First-principles data

Formula, Symmetry, Case, Theory, Result, experiment
hcp Re, -, -, PBEsol, minimum optical phonon frequency ω_min at the Γ point (imaginary modes negative) 83.27 cm⁻¹; isotropically averaged linear thermal expansion coefficient (TEC) at 300 K 5.524 10⁻⁶/K; linear thermal expansivity normal to the c-axis at 300 K 5.834 10⁻⁶/K; linear thermal expansion coefficient parallel to the c axis at 300 K 4.902 10⁻⁶/K; average Grüneisen parameter at 300 K 2.377; molar heat capacity at constant pressure and 300 K 24.83 J/(mol K), "linear thermal expansion coefficient = 6.7 10⁻⁶/K (hcp), linear thermal expansion coefficient = 6.7 10⁻⁶/K (hcp (A3), in the basal plane, 293 to 773 K), linear thermal expansion coefficient = 6.25 10⁻⁶/K (along c, 293 to 1200 K), Grüneisen parameter = 2.44, heat capacity = 26.1 J/(mol K) (300 K)"
YSbF6, Pm, -, "a learned potential, harmonic, at constant volume, on a structure that the potential relaxed and DFT didn't", "constant-volume heat capacity C_V at 298 K (MLIP, harmonic approximation) 172.0 J/(mol K)", -
WTeO6, "P21/c, monoclinic", element: Te, "r2SCAN, harmonic", upper edge divided by lower edge of the lowest-frequency gap in the r2SCAN phonon spectrum (set to 1 without a gap) 1.21; zero-point energy (r2SCAN) 76.0 meV per atom; vibrational entropy S_vib at 298 K (r2SCAN) 136.0 J/(mol K); centroid of the Te-projected phonon DOS calculated with r2SCAN 263 cm⁻¹; r²SCAN average force constant of tellurium 696 N/m; 1D u_rms(Te) at 0 K (r2SCAN) 0.0269 angstrom, -
Nb2Hf3Ge3C, "P63/mcm, hexagonal", -, "PBEsol, quasi-harmonic to first order, at constant pressure, with the electrons' part, if any", PBEsol specific heat at constant pressure at 300 K 205.2 J/(mol K), -
Cu3TlS2, "P63/mmc, hexagonal", element: Tl, "r2SCAN, harmonic, at constant volume", r²SCAN-calculated harmonic lattice heat capacity C_v at 298 K 138.6 J/(mol K), -
guyanaite (CrO2H), "Pmn21, orthorhombic", -, "a learned potential, quasi-harmonic to first order, at constant pressure, on a structure that the potential relaxed and DFT didn't", MLIP-predicted specific heat at constant pressure at 300 K 55.2 J/(mol K), -
Hf3ZrH4, Cmmm, element: H, "a learned potential, harmonic, on a structure that the potential relaxed and DFT didn't", upper edge divided by lower edge of the lowest-frequency gap in the phonon spectrum computed with a machine-learning force field (1 without a gap) 5.26; vibrational zero-point energy calculated with a machine learning force field 132.4 meV per atom; harmonic lattice entropy at 298 K from ML force field phonons 164.0 J/(mol K); centroid of the H partial VDOS from a machine-learned force field (MLFF) 1301 cm⁻¹; rms displacement of H along one axis at 298 K from a machine-learned potential 0.128 angstrom, -
Ru2LaP2, "I4/mmm, tetragonal", -, "PBEsol, quasi-harmonic to first order, at constant pressure, with the electrons' part, if any", PBEsol specific heat at constant pressure at 300 K 113.5 J/(mol K), -
wurtzite AlSb, P63mc, -, PET-OMAD-S (machine-learned potential), absolute entropy at 298.15 K 67.34 J/(mol K), "AlSb (zincblende, F-43m): standard entropy = 63 J/(mol K) (298 K)"
Si, "P2/m, monoclinic", -, "PBEsol, harmonic", edge ratio ν_high/ν_low of the lowest-frequency vibrational band gap calculated with PBEsol (1 if no gap opens) 1; PBEsol zero-point energy 59.0 meV per atom; phonon entropy at 298 K calculated with the PBEsol functional 20.6 J/(mol K); PBEsol harmonic phonon heat capacity C_V at 298 K 20.1 J/(mol K), "Si (Fd-3m): standard entropy = 18.7 J/(mol K) (298.2 K, heat capacity integration); Si (cubic, Fd-3m): heat capacity = 20 J/(mol K) (single crystal)"
chalcopyrite GaCuSe2, "I-42d, tetragonal", -, PET-OMAD-S (machine-learned potential), minimum optical phonon frequency ω_min at the Γ point (imaginary modes negative) 60.40 cm⁻¹; isotropically averaged linear thermal expansion coefficient (TEC) at 300 K 8.158 10⁻⁶/K; average Grüneisen parameter at 300 K 0.895; molar heat capacity at constant pressure and 300 K 95.24 J/(mol K); absolute entropy at 298.15 K 147.56 J/(mol K), "linear thermal expansion coefficient = 5 10⁻⁶/K (chalcopyrite, along c)"
CrBrCl, "Pmn21, orthorhombic", -, "PET-OMat, harmonic (on a structure that the potential relaxed and DFT didn't)", "upper edge divided by lower edge of the lowest-frequency gap in the phonon spectrum computed with a machine-learning force field (1 without a gap) 1.21; vibrational zero-point energy calculated with a machine learning force field 26.6 meV per atom; harmonic lattice entropy at 298 K from ML force field phonons 124.2 J/(mol K); constant-volume heat capacity C_V at 298 K (MLIP, harmonic approximation) 70.8 J/(mol K)", -
ZrThF8, "P-4, tetragonal", temperature: 300, "self-consistent phonons (a learned potential corrected by r2SCAN, on DFT's structure as the potential relaxed it when warm)", SCPH vibrational entropy S_vib at 300 K (r2SCAN-corrected potential) 234 J/(mol K); minimum T with no imaginary phonon modes (SCPH + r²SCAN-corrected MLIP) 0.0 K, -
In2S3, "Cc, monoclinic", -, PBEsol, minimum optical phonon frequency ω_min at the Γ point (imaginary modes negative) 47.01 cm⁻¹; isotropically averaged linear thermal expansion coefficient (TEC) at 300 K 8.002 10⁻⁶/K; average Grüneisen parameter at 300 K 0.347; molar heat capacity at constant pressure and 300 K 114.90 J/(mol K); absolute entropy at 298.15 K 167.55 J/(mol K), "In2S3 (I41/amd): heat capacity = 118 J/(mol K) (298.15 K, evaluated compilation), standard entropy = 163.6 J/(mol K) (298.15 K); In2S3 (tetragonal beta, ordered-vacancy defect spinel, I41/amd): linear thermal expansion coefficient = 6.7 10⁻⁶/K (along c, 309 to 704 K, temperature-dependent synchrotron powder XRD)"
InSeI, "P3m1, trigonal", -, "a learned potential, harmonic, at constant volume, on a structure that the potential relaxed and DFT didn't", "constant-volume heat capacity C_V at 298 K (MLIP, harmonic approximation) 72.6 J/(mol K)", -
PtCu, "P-6m2, hexagonal", -, PBEsol, absolute entropy at 298.15 K 74.40 J/(mol K), -
AcPdSn, Imm2, -, "PBEsol, quasi-harmonic to first order, at constant pressure, with the electrons' part, if any", PBEsol specific heat at constant pressure at 300 K 76.2 J/(mol K), -
wurtzite InN, -, at 6 gigapascals, PET-OMAD-S (machine-learned potential), absolute entropy at 298.15 K 45.76 J/(mol K), "InN (hexagonal, P63mc) at ambient pressure: standard entropy = 43.5 J/(mol K) (298 K)"
O3-ScNaO2, -, -, PET-OMAD-S (machine-learned potential), minimum optical phonon frequency ω_min at the Γ point (imaginary modes negative) 162.9 cm⁻¹; isotropically averaged linear thermal expansion coefficient (TEC) at 300 K 13.85 10⁻⁶/K; linear thermal expansivity normal to the c-axis at 300 K 11.58 10⁻⁶/K; linear thermal expansion coefficient parallel to the c axis at 300 K 18.38 10⁻⁶/K; average Grüneisen parameter at 300 K 1.449; molar heat capacity at constant pressure and 300 K 82.36 J/(mol K), -
Ni2LiP2, "I4/mmm, tetragonal", -, "PBEsol, harmonic", edge ratio ν_high/ν_low of the lowest-frequency vibrational band gap calculated with PBEsol (1 if no gap opens) 1.26; PBEsol zero-point energy 46.9 meV per atom; phonon entropy at 298 K calculated with the PBEsol functional 121.0 J/(mol K); PBEsol harmonic phonon heat capacity C_V at 298 K 109.0 J/(mol K), -
CsCl-type CuSc, -, -, PBEsol, isotropically averaged linear thermal expansion coefficient (TEC) at 300 K 13.02 10⁻⁶/K; molar heat capacity at constant pressure and 300 K 49.54 J/(mol K); absolute entropy at 298.15 K 74.86 J/(mol K), -
Ta2ZrB6, "R-3m, rhombohedral", -, PET-OMAD-S (machine-learned potential), isotropically averaged linear thermal expansion coefficient (TEC) at 300 K 6.363 10⁻⁶/K; average Grüneisen parameter at 300 K 1.657; molar heat capacity at constant pressure and 300 K 150.12 J/(mol K); absolute entropy at 298.15 K 131.58 J/(mol K), -
BiSc4Sb3, "Pm-3m, cubic", -, PET-OMAD-S (machine-learned potential), isotropically averaged linear thermal expansion coefficient (TEC) at 300 K 12.46 10⁻⁶/K; average Grüneisen parameter at 300 K 1.575; molar heat capacity at constant pressure and 300 K 193.76 J/(mol K); absolute entropy at 298.15 K 293.84 J/(mol K), -
MgSiSe3, "R-3, rhombohedral", -, PBEsol, minimum optical phonon frequency ω_min at the Γ point (imaginary modes negative) 100.3 cm⁻¹; isotropically averaged linear thermal expansion coefficient (TEC) at 300 K 11.58 10⁻⁶/K; average Grüneisen parameter at 300 K 1.278; molar heat capacity at constant pressure and 300 K 116.65 J/(mol K); absolute entropy at 298.15 K 155.75 J/(mol K), -